Formula & Symmetry & Case & Theory & Remark & Result & lab value \\
\hline
La₂Te₄SO₁₄ & P1̄, no. 2 & - & r2SCAN meta-GGA & - & electron effective mass m* along a direction tilted 9° from the reciprocal axis b* 1.3 m₀; effective electron mass at 19° to the a direction 2.3 m₀; effective electron mass at 18° to the ab-plane normal 3.5 m₀ & - \\
BiY₂Na₃Se₆ & C2/m, no. 12 & - & r²SCAN+rVV10 shifted to the HSE06 gap & - & refractive index n for 589 nm light polarised normal to (001) 2.62; refractive index n_b at 589 nm 2.83; refractive index along the a axis at 589 nm 2.83 & - \\
Sn₂Co₂YLaC & Cm, no. 8 & - & r2SCAN meta-GGA & - & reflectivity for light of wavelength 450 nm 44 %; reflectivity for light of wavelength 550 nm 46 %; reflectivity for light of wavelength 633 nm 48 %; reflectivity for light of wavelength 650 nm 49 % & - \\
ZnSb₂ & Pna2₁, no. 33 & temperature: 600, bands: hse06, carriers: electrons, doping: 19 & strained cells' stresses (r²SCAN) & - & input longitudinal modulus for the AMSET calculation 77 GPa & - \\
ReIrSi3 & Pbcn & - & r2SCAN meta-GGA & - & bulk modulus 235 GPa & - \\
Zn3(PO4)2 & Cmce & - & r2SCAN meta-GGA & - & ρ_calc 4.40 g/cm3; E_hull (compound itself excluded from the hull) 48 meV/atom; cohesive energy (E_coh) 4.69 eV atom⁻¹ & Zn3(PO4)2 (monoclinic): density = 4 g/cm³ (288 K) \\
double perovskite Ba2MgWO6 & Fm-3m & - & HSE06 hybrid DFT & - & highest Γ-point phonon frequency without LO–TO splitting (HSE06) 832 cm^-1; HSE06 I_IR of the most intense line 5566 km/mol per formula unit; HSE06 total integrated infrared absorption intensity per unit volume 73.57 km/mol per Å³; fraction of the total IR intensity in the strongest line (HSE06) 57 %; position of the strongest IR peak (HSE06) 274 cm^-1 & highest zone-centre phonon = 812 cm⁻¹ (powder, Raman) \\
C₁₃H₁₆ClCuN₃O₃ & P1̄, no. 2 & - & HSE06 hybrid DFT & - & calculated band-gap energy 3.12 eV & - \\
IrLi₃Na₂O₆ & C2/m, no. 12 & - & HSE06 hybrid DFT & - & calculated minimum direct energy gap 0.69 eV & - \\
PbSn & R-3m & -1% uniaxial strain along [1-100] & HSE06 hybrid DFT & - & mean density of states in a window of roughly ±0.2 eV centred on E_F 0.131 states/eV per atom; strain energy 0.425 meV/atom; σ_uniaxial (tensile > 0) -0.394 GPa & - \\
PdNa₄GeO₆ & C2, no. 5 & - & r²SCAN + SOC & - & valence-band spin splitting 87 meV; conduction-band spin splitting Δ_c 9 meV & - \\
La2Rh3AuGa4 & P-4m2 & - & r2SCAN meta-GGA & - & density of states at the Fermi level 0.81 per eV per atom & - \\
Ca₂NF (calcium nitride fluoride) & Fd3̄m, no. 227 & Mn_Ca & r²SCAN with HSE06 band edges & - & charge-state transition level (-1/0) referenced to the VBM 1.83 eV; charge-state transition level (-1/0) under the CBM 1.17 eV; charge-state transition level (-2/-1) referenced to the VBM 2.45 eV; charge-state transition level (-2/-1) under the CBM 0.54 eV; charge-state transition level (-3/-2) referenced to the VBM 2.92 eV; charge-state transition level (-3/-2) under the CBM 0.07 eV & - \\
CoHf₂B₂ & Cmmm, no. 65 & - & r2SCAN meta-GGA & - & magnitude of the Co spin magnetic moment with spin-orbit coupling 1.49 μ_B; total spin mag. moment incl. SO coupling 1.17 μB per formula unit & - \\
MgTiF6 & R-3 & - & HISS & doubtful: the cell may not be fully relaxed & bulk modulus 43 GPa & - \\
IrRuLaSi₂ & I4̄m2, no. 119 & - & r2SCAN meta-GGA & - & elastic constant C11 298 GPa; elastic constant C12 119 GPa; elastic constant C13 79.8 GPa; elastic constant C33 175 GPa; elastic constant C44 99.1 GPa; elastic constant C66 133 GPa & - \\
padmaite (PdBiSe) & - & - & PBEsol + SOC & - & (1/ρ)(dρ/dT) at 300 K 0.35 % per K; resistivity ρ at T = 77 K 9.9 μΩ·cm; 8 nm wire resistivity at 300 K along the best of three axes 91 μΩ·cm; current-weighted MFP at 300 K 5.7 nm; Drude scattering time τ at 300 K 11 fs; electronic heat conductivity λ_e at 300 K by the Wiedemann–Franz–Lorenz law 14 W m⁻¹ K⁻¹ & - \\
Sn₄Pt₄Ba & P4₂/n, no. 86 & - & r2SCAN meta-GGA & - & 5p-projected electron count per Ba site in the occupied bands 6.0; mean energy of the filled barium 5p states measured from the Fermi level -14.25 eV; 5d-projected electron count per Pt site in the occupied bands 9.1; mean energy of the filled platinum 5d states measured from the Fermi level -3.54 eV; 5s-projected electron count per Sn site in the occupied bands 1.5; mean energy of the filled tin 5s states measured from the Fermi level -7.78 eV & - \\
LaTa7O19 & P-6c2 & - & r2SCAN meta-GGA & - & mean atomic volume 12.5 Å3/atom & - \\
Al₄ZnCu₈ & Pmm2, no. 25 & - & r2SCAN meta-GGA & - & interband contribution to ε_2 at 0.5 eV 106; interband contribution to ε_2 at 0.75 eV 63; interband contribution to ε_2 at 1 eV 42; interband contribution to ε_2 at 1.25 eV 28; interband contribution to ε_2 at 1.5 eV 23; interband contribution to ε_2 at 2 eV 21 & - \\
Mo₃Ta₅ & P4/mmm, no. 123 & - & EAM (force field) & - & lowest zone-center optical phonon frequency (negative if imaginary) 58.78 cm^-1 & - \\
Al₃Cr₄ & I4/mmm, no. 139 & +0.8% isotropic strain within the (001) plane & r2SCAN meta-GGA & doubtful & out-of-plane strain ε_⊥ for the (001) orientation -0.568 % & - \\
R-3m Bi2Se3(0001) on I-4 InPS4(100) & - & - & r²SCAN+rVV10 with HSE06 band edges & - & VBO (Bi₂Se₃ relative to InPS₄) 1.52 eV; CBO (Bi₂Se₃ relative to InPS₄) -1.73 eV & - \\
RhRuNi₂ & I4̄m2, no. 119 & - & r2SCAN meta-GGA & - & shear modulus of elasticity 134 GPa; elastic modulus 345 GPa; Poisson's ratio ν 0.29; ρ_calc 11.1 g/cm3; B 273 GPa; elastic anisotropy (universal index) 0.79 & - \\